r²SCAN+U run on Rb3UI2Br6 in C2/m finished: cell volume per atom = 44.4 Å³ per atom
r2SCAN run on TmCu3I3Cl3 in #157 finished: cell volume per atom = 29.6 Å³ per atom
r2SCAN run on alpha-GdB3O6 finished: cell volume per atom = 9.8 Å³ per atom [experimental value: volume = 9.81 Å³/atom (diffraction)]
r2SCAN run on La2Pt3Si5 in #72 finished: cell volume per atom = 18.1 Å³ per atom
r2SCAN run on SrMg3Al2 in #12 finished: cell volume per atom = 25.6 Å³ per atom
r2SCAN run on In2AlGaB2N6 in P1, at 4.5 GPa finished: cell volume per atom = 10.9 Å³ per atom
r2SCAN run on Zr5Zn3 in #123 finished: cell volume per atom = 19.9 Å³ per atom
r²SCAN+rVV10 run on CoPd5 in #187, (0001) in-plane biaxial strain of -0.8% finished: cell volume per atom = 14.2 Å³ per atom
r²SCAN+rVV10 run on Bi4Sb2S9 in #11 finished: cell volume per atom = 25.0 Å³ per atom
r2SCAN run on Rh3Pb2S2 in #166, (0001) in-plane biaxial strain of -0.8% finished: cell volume per atom = 18.8 Å³ per atom
MS1 run on TiV2Ru in #216 finished: cell volume per atom = 13.9 Å³ per atom
r2SCAN run on Nb20Co3Pt6Al in #10 finished: cell volume per atom = 16.6 Å³ per atom